Computed values

YScAs<sub>2</sub>O<sub>8</sub> (space group I-4m2); HSE; V/N 12 Å3/atom
Li<sub>2</sub>CaZrF<sub>8</sub> (space group I-4); r²SCAN; V/N 11 Å3/atom
HoCsSe<sub>2</sub> (space group R-3m); r²SCAN; V/N 33 Å3/atom
Sc3Ni2Zn9 (space group Immm); r²SCAN; V/N 15 Å3/atom
BaGdO (space group P21/m); r²SCAN; V/N 35 Å3/atom
weberite-type La<sub>3</sub>TaO<sub>7</sub>; r2SCAN+rVV10; V/N 15 Å3/atom
WIr<sub>5</sub> (space group Cmmm); GGA-PBEsol; V/N 14 Å3/atom
Ag(C<sub>6</sub>H<sub>4</sub>N<sub>2</sub>)<sub>2</sub>(NO<sub>3</sub>) (space group C2); r2SCAN+rVV10; V/N 11 Å3/atom [lab value: volume 11.46 Å³/atom (293 K, diffraction)]
HoSb<sub>2</sub>O<sub>4</sub>Cl (space group P4/mmm); HSE; V/N 16 Å3/atom
BaCa<sub>4</sub>Mg (space group P4/mmm); WC; V/N 40 Å3/atom
O₈PbPuV₂ (space group C2/m, #12); r2SCAN+U; V/N 16 Å3/atom
CaZn<sub>4</sub>Se<sub>4</sub>Te (space group Imm2); GGA-PBEsol; V/N 26 Å3/atom